tetragonal Ta2Nb2GeSi (P4mm) | SCAN | calculated E_gap 0.00 eV
Y0.875Gd0.125VO4 (I41/amd), chemically disordered alloy | HSE06 | calculated E_gap 4.49 eV
spinel tricobalt tetraselenide, at 600 K | r²SCAN | third-order anharmonic force in classically sampled thermal configurations as a percent of the harmonic force 23 | percentage contribution of four-phonon processes to the scattering of heat-carrying phonons 9 | percentage of lattice thermal conductivity from wave-like tunnelling 4
cubic Cu2CoO4 (Fd-3m) | r²SCAN | avg. spin mag. moment per Co integration sphere 2.13 μB
tetragonal FeNbN (P4/nmm) | r²SCAN | μ_0M_s 0.76 T | spin polarization at the Fermi level -47 %
hexagonal Rb3Mo2Br9 (P63/mmc) | r²SCAN+U+rVV10 | mean Mo spin magnetic moment including the spin polarization it induces 3 μB
rhombohedral Ag3Cu4 (R3), Li substitutional on Cu (site 1 of 2), 25% Li | HSE06 | electronic density of states near the Fermi level (within about 0.4 eV) 0.230 states/eV per atom
AgTaO3/KNbO3 interface, strained to KNbO3 (001) | a dielectric-dependent hybrid + spin-orbit coupling (remark: this method failed a lab check: barrier for electrons) | barrier height for electrons going from AgTaO3 to KNbO3 -0.818 eV
monoclinic K4Au2IBr (P2/m) | r²SCAN+rVV10 | principal EFG component Vzz at the I site 2.15 ×10²¹ V/m² | EFG asymmetry (I) 0.98 | size of the I NMR quadrupolar coupling CQ 35.8 MHz | highest I NQR frequency 9.51 MHz | principal EFG component Vzz at the Br site 1.48 ×10²¹ V/m² | EFG asymmetry (Br) 0.96
trigonal Ti2ZrSe2Te4 (P3m1), +0.8% biaxial strain in the (0001) plane | r²SCAN+SOC | electronic density of states near the Fermi level (within about 0.2 eV) 0.523 states/eV per atom
Ta2ZnGa2Al3 (P-4m2) | r²SCAN | K0 144 GPa
tetragonal LaOCl(001)/hexagonal MoSe2(0001) stack | r²SCAN+rVV10 | work of separation (WoS) 0.253 J/m^2 | shortest interfacial contact distance 3.57 angstrom | interfacial dipole energy 0.0108 eV
ZnInGaO4 (R3m), interstitial O | HSE06 | donor level (+1/0) above Ev 1.10 eV | donor level (+1/0) below Ec 1.93 eV | transition level (0/-2) above Ev 2.69 eV | transition level (0/-2) below Ec 0.33 eV
cubic PtMn (Pm-3m) | HSE06 (remark: not the ground state) | calculated E_gap 0.00 eV; vs measured: PtMn (P4/mmm): band gap = 0 eV (metallic, no gap)
hexagonal YNaO2 (P63/mmc) | MACE-MPA-0 (machine-learned potential) | atomic volume 17.4 Å³/atom; vs measured: YNaO2 (C2/c): volume = 13.62 Å³/atom (diffraction)
orthorhombic copper selenophosphate (Pmn21) | r²SCAN | dE_g/dT at room temperature -0.17 meV/K | zero-point renormalisation (ZPR) of Eg -45 meV | band-gap renormalisation ΔEg at room temperature -72 meV | ΔEg (0 K → 300 K) -27 meV | average ion-clamped dielectric constant 12.50
hexagonal BaLa2Zn6 (P6/mmm) | r²SCAN | average Bader volume of Ba 26.5 Å^3 | average Bader volume of La 24.7 Å^3 | average Bader volume of Zn 23.6 Å^3
orthorhombic LaAg7Ga5 (Imm2) | r²SCAN | volume-normalised absorption cross-section of a small spherical particle in water over 400–700 nm 15 μm²/μm³ | volume-normalised absorption cross-section of a small spherical particle in water over 700–1350 nm 3.0 μm²/μm³
tetragonal Mg8Ir2MnCu (P422) | AM05 (remark: not the ground state) | electronic density of states near the Fermi level (within about 0.4 eV) 0.556 states/eV per atom | spin polarisation in the vicinity of the Fermi level -38.33 % | maximum spin magnetic moment on a single atom 3.618 μB
rhombohedral CaMnF6 (R-3), +1.5% biaxial strain in the (0001) plane | PBEsol (remark: without LO-TO splitting) | maximum zone-center phonon frequency (no LO-TO splitting) 629 cm^-1
tetragonal Rh2UO6 (P42/mnm) | Boltzmann equation in r²SCAN | lattice thermal conductivity anisotropy ratio κ_max/κ_min at room temperature (BTE, r2SCAN) 1.12 | worst-direction phonon thermal conductivity kph at room temperature (Boltzmann transport, r2SCAN) 21.03 W m⁻¹ K⁻¹ | mean relative phonon linewidth at room temperature (r2SCAN) 0.7 % | average lattice thermal conductivity at room temperature from the Boltzmann transport equation with r2SCAN 21.86 W m⁻¹ K⁻¹
trigonal ZnHfN2(11-20) (P3m1), ZnHfN2 termination above ZnHfN2 | r²SCAN | displacement of surface zinc atoms away from the middle of the slab 0.17 angstrom | displacement of surface hafnium atoms away from the middle of the slab -0.19 angstrom
tetragonal C12H36Cl2MoP4 (I-42m) | r²SCAN+rVV10 | electron effective mass for density of states calculations 4.5 m0 | 300 K effective density of conduction-band states NC 2.4e+20 cm⁻³ | ΔE to next CB (same spin) 0.00 eV | energy of the opposite-spin conduction band minimum above the CBM 1.14 eV | hole mass 47 m0 | m*_DOS,h 7.8 m0
tetragonal TiTaPd2 (P4/mmm) | r²SCAN | ε′(633 nm) -11 | ε2 at 633 nm 17